Computed values

DFT (r2SCAN) predicts that a neutral O vacancy (site 1 of 5) in Ca2VMnO7 (space group Cm) (33-atom cell) has a total magnetic moment per cell of 8 μB and a maximum spin magnetic moment on a single atom of 2.362 μB. MS-B86bl predicts that Pt substituting for V in YVO4 (space group I41/amd) (25% Pt) has a total magnetic moment per cell of 1 μB and a maximum spin magnetic moment on a single atom of 0.442 μB. DFT (PBEsol) gives substitutional rhenium on the tin site in Sn6SiO8 (space group I-4m2) (1 of 12 replaced) a total magnetic moment per cell of 0.998 μB and a maximum spin magnetic moment on a single atom of 0.794 μB. AM05 gives a neutral silver vacancy in AgAuCa4N2 (space group Pm) (32-atom simulation cell) (remark: doubtful: the moment doesn't fit the electron count, so bands are partly filled on this k-mesh) a total magnetic moment per cell of 0.625 μB and a maximum spin magnetic moment on a single atom of 0.017 μB. DFT (PBEsol) predicts that substitutional lead on the gallium site in D03 GaFe3 (1 of 8 replaced) (remark: doubtful) has a total magnetic moment per cell of 47.05 μB. DFT (r2SCAN) gives substitutional chromium on the zirconium site in rock-salt zirconium nitride (space group Fm-3m) (6.25% Cr substitution) (remark: doubtful) a total magnetic moment per cell of 2.722 μB. DFT-LDA predicts that a neutral scandium vacancy in AlGaScN3 (space group Cmc2_1) (24-atom simulation cell) (remark: doubtful: the moment doesn't fit the electron count, so bands are partly filled on this k-mesh) has a total magnetic moment per cell of 1.897 μB and a maximum spin magnetic moment on a single atom of 1.064 μB. HSE12 gives a neutral sulfur vacancy (site 7 of 8) in MoNb2SnS8 (space group P3m1) (36-atom simulation cell) a total magnetic moment per cell of 7.875 μB and a maximum spin magnetic moment on a single atom of 0.637 μB. DFT (r2SCAN) gives Co substituting for Ag in orthorhombic AgCNS (space group Pnnm) (1 in 8) a total magnetic moment per cell of 2 μB and a maximum spin magnetic moment on a single atom of 1.742 μB. TASK predicts that a neutral Ag vacancy (site 2 of 2) in NaAg2SbBr6 (space group R3) (30-atom cell) (remark: doubtful: the moment doesn't fit the electron count, so bands are partly filled on this k-mesh) has a total magnetic moment per cell of 0.789 μB and a maximum spin magnetic moment on a single atom of 0.097 μB. DFT (PBEsol) gives substitutional cobalt on the ruthenium site in FeSi-type ruthenium monosilicide (space group P2_13) (1 of 16 replaced) a total magnetic moment per cell of 0.995 μB and a maximum spin magnetic moment on a single atom of 0.553 μB. DFT (PBEsol) predicts that substitutional oxygen on the nitrogen site in TaNaN2 (space group I-42d) (1 of 16 replaced) (remark: doubtful) has a total magnetic moment per cell of 0.479 μB and a maximum spin magnetic moment on a single atom of 0.030 μB. rVV10 gives substitutional germanium on the molybdenum site in 2H-molybdenum diselenide (1 of 8 replaced) (remark: doubtful: the moment doesn't fit the electron count, so bands are partly filled on this k-mesh) a total magnetic moment per cell of 1.269 μB and a maximum spin magnetic moment on a single atom of 0.259 μB. vdW-DF2 gives substitutional iridium on the ruthenium site in RuCa3NaO6 (space group R-3c) (1 of 4 replaced) (remark: not the ground state; doubtful: the moment doesn't fit the electron count, so bands are partly filled on this k-mesh) a total magnetic moment per cell of 8.603 μB and a maximum spin magnetic moment on a single atom of 1.893 μB. rVV10 gives substitutional yttrium on the tungsten site in tungstenite (tungsten disulfide) (space group P6_3/mmc) (1 of 8 replaced) (remark: doubtful: the moment doesn't fit the electron count, so bands are partly filled on this k-mesh) a total magnetic moment per cell of 2.062 μB and a maximum spin magnetic moment on a single atom of 0.308 μB. MS1 predicts that Co substituting for Ni in NiC2O4 (space group P21/c) (1 in 4) (remark: not the ground state) has a total magnetic moment per cell of 9 μB and a maximum spin magnetic moment on a single atom of 2.737 μB. DFT (PBEsol) predicts that substitutional germanium on the molybdenum site (site 2 of 2) in Mo2Zn3O9 (space group P2_1/m) (1 of 4 replaced) (remark: doubtful: the moment doesn't fit the electron count, so bands are partly filled on this k-mesh) has a total magnetic moment per cell of 1.848 μB and a maximum spin magnetic moment on a single atom of 0.233 μB. MGGAC predicts that substitutional vanadium on the zirconium site in Zr2N2O (space group Immm) (doped with 25% vanadium, biaxially strained by +3% in the ordered crystal's own (100) plane) has a total magnetic moment per cell of 1.002 μB and a maximum spin magnetic moment on a single atom of 1.004 μB. DFT (r2SCAN) predicts that substitutional carbon on the oxygen site (site 1 of 2) in scandium aluminate perovskite (4.17% C substitution) has a total magnetic moment per cell of 2 μB and a maximum spin magnetic moment on a single atom of 1.048 μB. PBEsol+SOC gives substitutional niobium on the magnesium site in magnesium orthosilicate (Mg2SiO4) (space group I4_1/amd) (1 of 8 replaced) (remark: doubtful: the moment doesn't fit the electron count, so bands are partly filled on this k-mesh) a total magnetic moment per cell of 2.877 μB, a maximum spin magnetic moment on a single atom of 1.888 μB and a max. abs. orbital moment on a single atom of 0.031 μB. DFT (PBEsol) gives substitutional molybdenum on the mercury site in stannite HgCu2GeS4 (1 of 4 replaced) (remark: doubtful: the moment doesn't fit the electron count, so bands are partly filled on this k-mesh) a total magnetic moment per cell of 1.756 μB and a maximum spin magnetic moment on a single atom of 0.729 μB. BEEF-vdW predicts that substitutional scandium on the nickel site in gamma-nickel orthosilicate (1 of 16 replaced) has a total magnetic moment per cell of 29 μB and a maximum spin magnetic moment on a single atom of 1.567 μB. Measurements on V2WO6 (P42/mnm) find an ordered moment of 0.9 μB (for V, neutron powder diffraction). HSEsol predicts that inverse trirutile V2WO6 has a total magnetic moment per cell of 8 μB and a maximum spin magnetic moment on a single atom of 1.620 μB. r²SCAN+D3(BJ) predicts that substitutional selenium on the chlorine site (site 1 of 2) in ReRb2FCl5 (space group I4mm) (1 of 20 replaced) has a total magnetic moment per cell of 9 μB and a maximum spin magnetic moment on a single atom of 1.599 μB. DFT (r2SCAN) predicts that substitutional strontium on the cesium site in cesium hexafluoroplatinate(IV) (Cs2PtF6) (space group P-3m1) (16.7% Sr substitution) has a total magnetic moment per cell of 0.999 μB and a maximum spin magnetic moment on a single atom of 0.224 μB.